an estimate of Ce³⁺'s light (r2SCAN+U ΔSCF and a learned potential's force constants) predicts that tetragonal Cs2KYH4F2 [I4/mmm, no. 139] has an estimated Stokes shift of the Ce³⁺ emission of 0.32 eV and an est. emission FWHM per band (Ce³⁺ doublet, 300 K) of 326 meV.
an estimate of Ce³⁺'s light (r2SCAN+U ΔSCF and a learned potential's force constants) predicts that LaMg2PN4 [P3121] has an estimated Stokes shift of the Ce³⁺ emission of 0.19 eV and an est. emission FWHM per band (Ce³⁺ doublet, 300 K) of 184 meV.
an estimate of Ce³⁺'s light (PBEsol ΔSCF and a learned potential's force constants) gives orthorhombic CaLuScO4 [Pnma, no. 62] an estimated Stokes shift of the Ce³⁺ emission of 0.35 eV and an est. emission FWHM per band (Ce³⁺ doublet, 300 K) of 240 meV.